Computed values

| crystal | space group | system | theory | result | measured |
|---|---|---|---|---|---|
| Ga4SnSe7 | Pc | - | r²SCAN+rVV10 | nearest neighbours (Ga–Se) 2.35 Å; nearest neighbours (Sn–Se) 2.78 Å | - |
| CN2Nd2O2 | P-3m1 | electrons | HSE06 | highest power factor over relaxation time (with a coefficient of at least 100 microvolt per K, 300 K) 13 ×10¹⁰ W/(m K² s) | - |
| ordered Ga0.5Al0.5P0.25As0.75 | Fmm2 | ε_biax = +1.5% in the (001) plane, all other strains zero | r²SCAN+D4 | lowest optical phonon at the zone centre (negative if imaginary) 99.17 cm⁻¹; mean electronic relative permittivity 9.492; long-wavelength refractive index (mean over directions) 3.081 | - |
| HoAuSn | F-43m | at 600 K | r²SCAN | frequency below which heat is carried (50%) 45 cm-1; frequency below which heat is carried (90%) 116 cm-1 | - |
| Al4CoGdSi2 | P4/mmm | - | r²SCAN | field gradient Vzz (Si) 0.95 ×10²¹ V/m²; field gradient's asymmetry (Si) 0.08 | - |
| Co2Si | Pnma | - | BLYP | spin moment of Co 0.57 μB | - |
| ordered CuIn0.5Ga0.5Te2 | I-42m | - | HSE06 | calculated band gap 0.8 eV | CuIn0.5Ga0.5Te2 (alloy, I-42d): band gap 1.27 eV (film, optical absorption) |
| AlBi2NiO6 | R3 | - | r²SCAN+U shifted to the HSE06 gap | refractive index at long wavelengths 2.81; electronic permittivity 7.92; refractive index at 589 nm 1.86; birefringence at long wavelengths 0.518; birefringence at 589 nm 0.762; onset of direct absorption at 1 per μm 1.23 eV | - |
| Sc6TeS12 | R-3 | - | SOGGA | density of states within about 0.4 eV of the Fermi level 0.191 states/eV per atom | - |
| 8H-CSi | - | - | HSE06 | volume 10 Å³/atom | volume 10.34 Å³/atom (8-layer polytype, diffraction) |
| Cs3VO(CO3)(O2)2 | Cm | - | r²SCAN shifted to the HSE06 gap | onset of direct absorption at 1 per μm 4.21 eV; calculated onset above band gap 0.13 eV; onset of direct absorption at 10 per μm 4.49 eV; direct absorption at 589 nm 0.00 per μm; efficiency of an ideal solar cell 0.5 μm thick by direct absorption 0.0 % | - |
| C10H14CuN2O6Se | P-1 | - | HSE06 | calculated band gap 3.4 eV | - |
| Ba3Bi2O9Ru | P-3c1 | - | r²SCAN | calculated band gap with spin-orbit coupling 0.00 eV | - |
| CaMnP2O7 | P21/c | - | r²SCAN+U | energy of formation -2.8 eV/atom | - |
| CsF6H3Pb | R-3 | - | r²SCAN shifted to the HSE06 gap + spin-orbit coupling | refractive index at 589 nm (across c) 1.55; refractive index at 589 nm (along c) 1.54 | - |
| Al4Cr2Sc | I4/mmm | - | r²SCAN | quadrupole coupling size (Cr) 10.5 MHz; highest NQR line (Cr) 5.23 MHz; field gradient Vzz (Al) -1.15 ×10²¹ V/m²; field gradient's asymmetry (Al) 0.14; quadrupole coupling size (Al) 4.09 MHz; highest NQR line (Al) 1.22 MHz | - |
| C4KLaN8Si | P21212 | - | r²SCAN | mean electron mass 3.60 m_e | - |
| In2LaSn | P4/mmm | - | r²SCAN | interband ε2 (0.5 eV) 81; interband ε2 (0.75 eV) 54; interband ε2 (1 eV) 33; interband ε2 (1.25 eV) 29; interband ε2 (1.5 eV) 27; interband ε2 (2 eV) 19 | - |
| ordered Hg0.5Zn0.5Se0.25Te0.75 | P3m1 | (11-20) face, 10.9-Å-thick slab | r²SCAN | mean distance to the nearest neighbour 2.626 Å; distance between the film's outermost nuclei 9.704 Å; shortest distance between two atoms 2.565 Å | - |
| At2Ge | P-3m1 | - | HSE06 | calculated least direct gap 1.78 eV; calculated band gap with spin-orbit coupling 1.09 eV; calculated least direct gap with spin-orbit coupling 1.09 eV | - |
| K2LiScBr6 | I4/m | - | HSE06 | calculated band gap 4.6 eV | - |
| Fe3NiRh2 | Cmmm | - | r²SCAN | states at the Fermi level 0.82 per eV per atom | - |
| BaBr5Cu | C2/c | - | r²SCAN + spin-orbit coupling | r2SCAN gap with the coupling 0.18 eV | - |
| cubic Na3PSe4 | I-43m | - | r²SCAN | mean longitudinal polar phonon 19 meV | - |
| Cu2GaAlTe4 | I-42m | - | r²SCAN+rVV10 shifted to the HSE06 gap | refractive index at 589 nm (across c) 3.50; refractive index at 589 nm (along c) 3.62 | - |
| Ce2Co5Fe12 | R-3m | - | r²SCAN | energy of formation 0.0 eV/atom | - |
| CoN4Na2O12 | P21/c | - | r²SCAN+U | hole mass (at 2° from a) 24 m_e | - |
| ORb | Cmce | - | mBEEF | median energy of the optical transitions 10.62 eV | - |
| Cl2N2O4PdRb2 | Cmce | holes | HSE06 + spin-orbit coupling | Seebeck coefficient at 600 K (doping 1e+18 per cm³) 744 μV/K; Seebeck coefficient at 600 K (doping 1e+19 per cm³) 545 μV/K; Seebeck coefficient at 600 K (doping 1e+20 per cm³) 346 μV/K; Seebeck coefficient at 600 K (doping 1e+21 per cm³) 138 μV/K | - |
| AgSbO3 | C2/m | at 600 K | r²SCAN | median speed (heat carriers along the worst direction) 1.8 km/s; median lifetime (heat carriers along the worst direction) 3.2 ps | - |
| BaGe4LaPt4 | Pm | - | r²SCAN | states at Fermi level with spin-orbit coupling 0.48 per eV per atom | - |
| HfNiP | P63/mmc | - | r²SCAN | unscreened plasma energy of free electrons 4.44 eV; least unscreened plasma energy over polarisations 4.20 eV; lowest plasmon 18.26 eV; sunlight absorbed by an opaque piece 52 %; daylight through a 10 nm film 31 %; width of hyperbolic range 0.00 eV | - |